DFT results

| formula | space group | system | functional | remark | result | measured |
|---|---|---|---|---|---|---|
| HfPt$_{4}$Cu$_{3}$ | #139 | - | DFT (r2SCAN) | - | DOS at E$_{F}$ with SOC 0.38 per eV per atom; cohesive energy with SOC 5.35 eV atom⁻¹ | - |
| Co$_{5}$PdTe$_{12}$ | #12 | - | r2SCAN+rVV10 | - | ΔH$_{f}$ -0.19 eV atom⁻¹ | - |
| ThO$_{2}$(110) with a NbIr$_{3}$(110) overlayer | - | - | r2SCAN+rVV10 | this method failed a lab check: work of separation | interfacial work of separation 2.65 J m-2 | - |
| V3Mn2Ru | P4/mmm | - | DFT (r2SCAN) | - | absolute value of the nuclear quadrupole coupling constant of ruthenium 25.9 MHz; Ru NQR frequency ν$_{NQR}$ (highest line) 7.76 MHz | - |
| Ti$_{5}$As$_{3}$ | #193 | double counting: fixed, bands: r2scan, kelvin: 600 | r2SCAN+DMFT at 600 K with a fixed double counting, paramagnetic | - | paramagnetic DMFT band gap 0.0 eV; effective mass enhancement from dynamical mean-field theory 1.30; linear specific-heat coefficient γ (DMFT, per f.u.) 31.5 mJ/(mol K²); maximum single-axis long-lived local moment of the paramagnetic phase from DMFT 0.27 μ_B; largest instantaneous local magnetic moment along one axis from DMFT 1.62 μ_B | - |
| Ba$_{3}$Al$_{2}$Si$_{2}$ | #71 | - | DFT (r2SCAN) | - | Al-site V$_{zz}$ 1.11 ×10²¹ V/m²; EFG asymmetry parameter η at the Al site 0.84; absolute value of the nuclear quadrupole coupling constant of aluminum 3.93 MHz; Al NQR frequency ν$_{NQR}$ (highest line) 1.07 MHz; Si-site V$_{zz}$ 0.64 ×10²¹ V/m²; EFG asymmetry parameter η at the Si site 0.27 | - |
| BiScSe$_{3}$ | #11 | - | r2SCAN+rVV10 | - | conduction-band effective mass at 31° from the normal to the (001) plane 0.36 m₀; effective electron mass in the b direction 0.72 m₀; electron effective mass at 31° from the a axis 3.0 m₀ | - |
| Sr$_{2}$PdPt$_{4}$Si$_{3}$ | #115 | - | DFT (r2SCAN) | - | L* 78; a* coordinate in CIELAB color space 1; CIELAB yellow-blue coordinate b* 3; colour coordinate C* (CIELAB) 3 | - |
| TiPd$_{6}$Al$_{2}$ | #12 | - | DFT (r2SCAN) | - | spectral reflectance R(λ) at 450 nm 54 %; spectral reflectance R(λ) at 550 nm 63 %; spectral reflectance R(λ) at 633 nm 62 %; spectral reflectance R(λ) at 650 nm 62 % | - |
| C$_{30}$H$_{28}$N$_{2}$O$_{14}$Zn$_{3}$ | #2 | - | r2SCAN+rVV10 | - | B/G ratio 2.38; P-wave velocity V$_{P}$ 4.50 km s⁻¹; transverse speed of sound 2.34 km s⁻¹; mean sound velocity v$_{m}$ 2.62 km s⁻¹; Debye temperature 363 K; minimum lattice thermal conductivity κ$_{min}$ 1.1 W m⁻¹ K⁻¹ | - |
| amorphous Si–Al–Ca–O (14.8 at.% Si, 14.4 at.% Al, 9.7 at.% Ca and 61 at.% O) | - | - | r2SCAN+rVV10 | a learned potential made the glass; this method failed its lab check; its conductivities tend to be low | thermal conductivity at 100 K from Allen-Feldman theory 0.473 W m⁻¹ K⁻¹; thermal conductivity at 150 K from Allen-Feldman theory 0.665 W m⁻¹ K⁻¹; thermal conductivity at 200 K from Allen-Feldman theory 0.796 W m⁻¹ K⁻¹; thermal conductivity at 250 K from Allen-Feldman theory 0.888 W m⁻¹ K⁻¹; thermal conductivity at 400 K from Allen-Feldman theory 1.04 W m⁻¹ K⁻¹; thermal conductivity at 500 K from Allen-Feldman theory 1.09 W m⁻¹ K⁻¹ | - |
| rutile TiO$_{2}$ | - | - | hybrid DFT (HSE06) | without LO-TO splitting | highest phonon wavenumber at q = 0 (without LO–TO splitting) 828 1/cm | highest zone-centre phonon = 828 cm⁻¹ (300 K, polarised Raman) |
| BaW$_{2}$O$_{6}$ | #12 | (11$\bar{1}$) slab, outermost layer 2 O, subsurface W, from the bulk band edges | r2SCAN+U | - | surface EA 3.40 eV | - |
| NaGaBr$_{4}$ | #62 | (011) slab, outermost layer Br, subsurface Br and Br | r2SCAN+rVV10 | - | mean in-plane tensile surface stress 0.0 N/m | - |
| Ba$_{2}$Cu$_{2}$S$_{3}$ | #12 | - | r2SCAN+rVV10 | - | elastic modulus c$_{46}$ 0.0 GPa | - |
| a-Ta$_{0.8}$Nd$_{0.2}$O$_{2.3}$/4H-SiC heterojunction | - | - | r2SCAN with hybrid band edges | a learned potential made the glass; 4f levels left out | ΔE$_{v}$ (barrier for holes) 2.185 eV | - |
| La$_{2}$MgTiO$_{6}$ | #14 | - | MS2 | - | ΔH$_{f}$ -3.40 eV atom⁻¹ | - |
| Y$_{2}$MnAgC | #123 | - | DFT (r2SCAN) | - | average partial charge on yttrium by Bader partitioning 1.69 e; average partial charge on manganese by Bader partitioning 0.29 e; average partial charge on silver by Bader partitioning -1.61 e; average partial charge on carbon by Bader partitioning -2.06 e | - |
| γ′-GaSe | R-3m | - | r2SCAN+D3(BJ) | - | V/N 24.6 A^3/atom | GaSe (P63/mmc): volume = 24.24 Å³/atom (diffraction) |
| GaSe(0001) [P6$_{3}$/mmc] on top of CdAs$_{2}$O$_{6}$(10$\bar{1}$1) | - | - | r2SCAN+rVV10 with HSE06 band edges | - | hole barrier from GaSe into CdAs$_{2}$O$_{6}$ 3.45 eV; electron barrier from CdAs$_{2}$O$_{6}$ into GaSe 1.03 eV | - |
| LaCoP | #194 | - | DFT (r2SCAN) | metallic, and in good metals electrons carry most of the heat | B/G ratio 2.35; P-wave velocity V$_{P}$ 5.05 km s⁻¹; transverse speed of sound 2.63 km s⁻¹; mean sound velocity v$_{m}$ 2.95 km s⁻¹; Debye temperature 328 K; minimum lattice thermal conductivity κ$_{min}$ 0.80 W m⁻¹ K⁻¹ | - |
| K$_{2}$CAsPO$_{7}$ | #11 | - | r2SCAN with spin–orbit coupling | - | spin splitting ΔE$_{VB}$ 0.00 meV; spin-splitting coefficient α$_{VB}$ 0.00 eV Å; energy separation of the spin-split conduction bands 0.00 meV; conduction band spin splitting parameter α$_{c}$ 0.00 eV Å | - |
| LaMnIn$_{5}$ | #123 | - | PET-OMat-S (machine-learned potential) | - | lowest optical phonon frequency at Γ (imaginary shown as negative) 54.05 1/cm | - |
| MgZnO2 | R-3m | - | HSEsol | - | ΔH$_{f}$ -2.19 eV atom⁻¹ | - |
| MgRe2N4 | P63/mmc | - | DFT (r2SCAN) | - | ΔH$_{f}$ -0.45 eV atom⁻¹ | - |
| Rb$_{3}$GaF$_{6}$ | #2 | - | DFT (r2SCAN) | - | bulk modulus B 39 GPa | - |
| AlB2-type HfB2 | P6/mmm | at 300 K | DFT (r2SCAN) | - | median heat-carrier MFP 270 nm; median v$_{g}$ of heat-carrying phonons 3.6 km s⁻¹; median heat-carrier lifetime 78 ps | - |
| KPbP | #186 | - | r2SCAN with spin–orbit coupling | - | spin splitting ΔE$_{VB}$ 49 meV; energy separation of the spin-split conduction bands 140 meV; conduction band spin splitting parameter α$_{c}$ 2.0 eV Å | - |
| MoFe$_{2}$B$_{4}$ | #71 | neutral missing Fe atom, Fe-rich conditions | DFT (r2SCAN) | - | defect formation enthalpy ΔH$_{f}$ 1.59 eV | - |
| Fm-3m Al(100) on Pm-3m ScF3(100) | - | - | r2SCAN+rVV10 with HSE06 band edges | this method failed a lab check: a barrier's change between two metals on one substrate | electron injection barrier 1.46 eV; hole injection barrier 7.34 eV | - |
| CaYRh$_{2}$Ga | #44 | (101) slab, outermost layer a half-occupied layer of Ga, subsurface Y | DFT (r2SCAN) | - | vacuum work function 3.27 eV | - |
| FeGa | P4/mmm | - | DFT (r2SCAN) | - | ΔH$_{f}$ -0.10 eV atom⁻¹ | - |